First-principles data

## monoclinic Y2ZrNbN4 (space group P2/m)
r2SCAN meta-GGA results
unscreened free-carrier plasma energy ħω_p: 5.22 eV
smallest eigenvalue of the unscreened plasma frequency tensor: 4.73 eV
lowest plasmon energy: 2.52 eV
width of the transparent region above the plasmon frequency: 0.00 eV
negative of the ratio of the real to the imaginary part of the permittivity at 633 nm: 1.3
absorptance averaged over the solar spectrum in the opaque limit: 36 %

## monoclinic MgPtGa6 (space group C2/m)
r2SCAN meta-GGA results
unscreened free-carrier plasma energy ħω_p: 6.03 eV
smallest eigenvalue of the unscreened plasma frequency tensor: 5.55 eV
lowest plasmon energy: 13.94 eV
negative of the ratio of the real to the imaginary part of the permittivity at 633 nm: 0.48
absorptance averaged over the solar spectrum in the opaque limit: 26 %
luminous transmittance of a 10 nm thick film: 14 %

## orthorhombic SrNiSn3 (space group Cmmm)
r2SCAN meta-GGA results
unscreened free-carrier plasma energy ħω_p: 3.99 eV
smallest eigenvalue of the unscreened plasma frequency tensor: 2.52 eV
lowest plasmon energy: 12.82 eV
absorptance averaged over the solar spectrum in the opaque limit: 46 %
luminous transmittance of a 10 nm thick film: 24 %
hyperbolic window width: 0.00 eV

## tetragonal Nb4VNi4P4 (space group I4/m)
r2SCAN meta-GGA results
unscreened free-carrier plasma energy ħω_p: 2.45 eV
smallest eigenvalue of the unscreened plasma frequency tensor: 2.38 eV
lowest plasmon energy: 21.81 eV
absorptance averaged over the solar spectrum in the opaque limit: 44 %
luminous transmittance of a 10 nm thick film: 22 %
hyperbolic window width: 0.00 eV

## orthorhombic SrSn4 (space group Cmcm)
r2SCAN meta-GGA results
unscreened free-carrier plasma energy ħω_p: 5.47 eV
smallest eigenvalue of the unscreened plasma frequency tensor: 4.85 eV
lowest plasmon energy: 13.34 eV
negative of the ratio of the real to the imaginary part of the permittivity at 633 nm: 1.1
absorptance averaged over the solar spectrum in the opaque limit: 23 %
luminous transmittance of a 10 nm thick film: 21 %

## rhombohedral Ca2Cu2Zn15 (space group R-3m)
r2SCAN meta-GGA results
unscreened free-carrier plasma energy ħω_p: 5.00 eV
smallest eigenvalue of the unscreened plasma frequency tensor: 4.58 eV
lowest plasmon energy: 11.78 eV
negative of the ratio of the real to the imaginary part of the permittivity at 633 nm: 0.66
absorptance averaged over the solar spectrum in the opaque limit: 26 %
luminous transmittance of a 10 nm thick film: 20 %

## rhombohedral ZnGa12Al6 (space group R-3)
r2SCAN meta-GGA results
unscreened free-carrier plasma energy ħω_p: 6.95 eV
smallest eigenvalue of the unscreened plasma frequency tensor: 6.26 eV
lowest plasmon energy: 14.11 eV
negative of the ratio of the real to the imaginary part of the permittivity at 633 nm: 2.2
absorptance averaged over the solar spectrum in the opaque limit: 11 %
luminous transmittance of a 10 nm thick film: 9 %

## orthorhombic CeRu2Al10 (space group Cmcm)
r2SCAN meta-GGA results
unscreened free-carrier plasma energy ħω_p: 1.31 eV
smallest eigenvalue of the unscreened plasma frequency tensor: 1.23 eV
lowest plasmon energy: 16.67 eV
absorptance averaged over the solar spectrum in the opaque limit: 43 %
luminous transmittance of a 10 nm thick film: 15 %
hyperbolic window width: 0.00 eV

## cubic HfCo2Zn (space group Fm-3m)
r2SCAN meta-GGA results
unscreened free-carrier plasma energy ħω_p: 3.40 eV
lowest plasmon energy: 16.20 eV
absorptance averaged over the solar spectrum in the opaque limit: 44 %
luminous transmittance of a 10 nm thick film: 23 %
⟨ε2^inter⟩ (800–2500 nm): 33

## tetragonal TiTaN2 (space group P4/mmm)
r2SCAN meta-GGA results
unscreened free-carrier plasma energy ħω_p: 9.60 eV
smallest eigenvalue of the unscreened plasma frequency tensor: 9.49 eV
lowest plasmon energy: 3.65 eV
width of the transparent region above the plasmon frequency: 0.00 eV
negative of the ratio of the real to the imaginary part of the permittivity at 633 nm: 4.9
absorptance averaged over the solar spectrum in the opaque limit: 12 %

## Cr2B (space group Pnma)
r2SCAN meta-GGA results
unscreened free-carrier plasma energy ħω_p: 3.01 eV
smallest eigenvalue of the unscreened plasma frequency tensor: 2.36 eV
lowest plasmon energy: 23.34 eV
absorptance averaged over the solar spectrum in the opaque limit: 41 %
luminous transmittance of a 10 nm thick film: 18 %
hyperbolic window width: 0.00 eV

## Sc2Pd5Ag (space group Pbam)
r2SCAN meta-GGA results
unscreened free-carrier plasma energy ħω_p: 4.13 eV
lowest plasmon energy: 9.36 eV
absorptance averaged over the solar spectrum in the opaque limit: 45 %
luminous transmittance of a 10 nm thick film: 10 %
hyperbolic window width: 0.00 eV
⟨ε2^inter⟩ (800–2500 nm): 6.8

## tetragonal Hf4ZrPd (space group P4/mmm)
r2SCAN meta-GGA results
unscreened free-carrier plasma energy ħω_p: 3.57 eV
smallest eigenvalue of the unscreened plasma frequency tensor: 2.62 eV
lowest plasmon energy: 16.41 eV
negative of the ratio of the real to the imaginary part of the permittivity at 633 nm: 0.22
absorptance averaged over the solar spectrum in the opaque limit: 38 %
luminous transmittance of a 10 nm thick film: 26 %

## ScRh4CuAl2 (space group P4/mmm)
r2SCAN meta-GGA results
unscreened free-carrier plasma energy ħω_p: 4.00 eV
smallest eigenvalue of the unscreened plasma frequency tensor: 3.73 eV
lowest plasmon energy: 17.27 eV
absorptance averaged over the solar spectrum in the opaque limit: 45 %
luminous transmittance of a 10 nm thick film: 20 %
hyperbolic window width: 0.00 eV

## monoclinic Ca8AuGa2 (space group C2/m)
r2SCAN meta-GGA results
unscreened free-carrier plasma energy ħω_p: 1.78 eV
smallest eigenvalue of the unscreened plasma frequency tensor: 1.49 eV
lowest plasmon energy: 10.49 eV
negative of the ratio of the real to the imaginary part of the permittivity at 633 nm: 0.48
absorptance averaged over the solar spectrum in the opaque limit: 42 %
luminous transmittance of a 10 nm thick film: 37 %

## rhombohedral LaNiIr2 (space group R-3m)
r2SCAN meta-GGA results
unscreened free-carrier plasma energy ħω_p: 2.88 eV
smallest eigenvalue of the unscreened plasma frequency tensor: 2.55 eV
lowest plasmon energy: 13.15 eV
negative of the ratio of the real to the imaginary part of the permittivity at 633 nm: 0.29
absorptance averaged over the solar spectrum in the opaque limit: 35 %
luminous transmittance of a 10 nm thick film: 17 %

## Pd6GaAl2 (space group P42/mnm)
r2SCAN meta-GGA results
unscreened free-carrier plasma energy ħω_p: 5.33 eV
smallest eigenvalue of the unscreened plasma frequency tensor: 4.77 eV
lowest plasmon energy: 15.11 eV
negative of the ratio of the real to the imaginary part of the permittivity at 633 nm: 0.59
absorptance averaged over the solar spectrum in the opaque limit: 32 %
luminous transmittance of a 10 nm thick film: 35 %

## monoclinic Ta6O (space group C2/m)
r2SCAN meta-GGA results
unscreened free-carrier plasma energy ħω_p: 4.18 eV
smallest eigenvalue of the unscreened plasma frequency tensor: 3.13 eV
lowest plasmon energy: 21.52 eV
absorptance averaged over the solar spectrum in the opaque limit: 42 %
luminous transmittance of a 10 nm thick film: 20 %
hyperbolic window width: 0.00 eV

## orthorhombic NiPtCuSn (space group Pmmm)
r2SCAN meta-GGA results
unscreened free-carrier plasma energy ħω_p: 6.03 eV
smallest eigenvalue of the unscreened plasma frequency tensor: 4.66 eV
lowest plasmon energy: 15.70 eV
negative of the ratio of the real to the imaginary part of the permittivity at 633 nm: 0.13
absorptance averaged over the solar spectrum in the opaque limit: 39 %
luminous transmittance of a 10 nm thick film: 24 %

## 2H-NbSe2 (space group P63/mmc)
r²SCAN+rVV10 results
unscreened free-carrier plasma energy ħω_p: 1.52 eV
smallest eigenvalue of the unscreened plasma frequency tensor: 1.32 eV
lowest plasmon energy: 20.60 eV
absorptance averaged over the solar spectrum in the opaque limit: 66 %
luminous transmittance of a 10 nm thick film: 48 %
hyperbolic window width: 0.00 eV
experiment: plasma energy 2.71 eV (in the basal plane, conductivity sum rule to 8)

## tetragonal Ag4Zn3Ga (space group P4/mmm)
r2SCAN meta-GGA results
unscreened free-carrier plasma energy ħω_p: 8.18 eV
smallest eigenvalue of the unscreened plasma frequency tensor: 7.67 eV
lowest plasmon energy: 10.72 eV
negative of the ratio of the real to the imaginary part of the permittivity at 633 nm: 1.3
absorptance averaged over the solar spectrum in the opaque limit: 20 %
luminous transmittance of a 10 nm thick film: 25 %

## hexagonal HfFe6Ge6 (space group P6/mmm)
r2SCAN meta-GGA results
unscreened free-carrier plasma energy ħω_p: 1.50 eV
smallest eigenvalue of the unscreened plasma frequency tensor: 1.28 eV
lowest plasmon energy: 19.17 eV
absorptance averaged over the solar spectrum in the opaque limit: 45 %
luminous transmittance of a 10 nm thick film: 21 %
hyperbolic window width: 0.00 eV

## orthorhombic HfNbB4 (space group Immm)
r2SCAN meta-GGA results
unscreened free-carrier plasma energy ħω_p: 6.74 eV
smallest eigenvalue of the unscreened plasma frequency tensor: 6.26 eV
lowest plasmon energy: 22.64 eV
negative of the ratio of the real to the imaginary part of the permittivity at 633 nm: 0.46
absorptance averaged over the solar spectrum in the opaque limit: 36 %
luminous transmittance of a 10 nm thick film: 32 %

## D1a WNi4
r2SCAN meta-GGA results
unscreened free-carrier plasma energy ħω_p: 3.29 eV
smallest eigenvalue of the unscreened plasma frequency tensor: 2.95 eV
lowest plasmon energy: 15.16 eV
absorptance averaged over the solar spectrum in the opaque limit: 38 %
luminous transmittance of a 10 nm thick film: 10 %
hyperbolic window width: 0.00 eV